Simulation summary

1. CsPu3F9 (space group P-6m2): r²SCAN+U ΔE_f -3.80 eV per atom
2. Co3 Cu2 Ti2 (space group R3m, rhombohedral): GGA-PBEsol ΔE_f 0.12 eV per atom
3. Be3 O4 Zn1 (space group I-42m, tetragonal): r²SCAN ΔE_f -2.56 eV per atom
4. Pd1 Sc3 Zn8 (space group R3m, rhombohedral): r²SCAN ΔE_f -0.42 eV per atom
5. PbSn4Te5 (space group C2/m): PET-MAD-S 1.6 (machine-learned potential) ΔE_f -0.33 eV per atom
6. As1 Au1 (space group I4/mmm, tetragonal): r²SCAN ΔE_f 0.10 eV per atom
7. Ga1 Pd1 Y2 (space group Imma, orthorhombic): r²SCAN ΔE_f -0.81 eV per atom
8. Au1 Sc1 (space group Pm-3m, cubic): r²SCAN ΔE_f -0.86 eV per atom [measured: formation enthalpy -152 kJ/mol]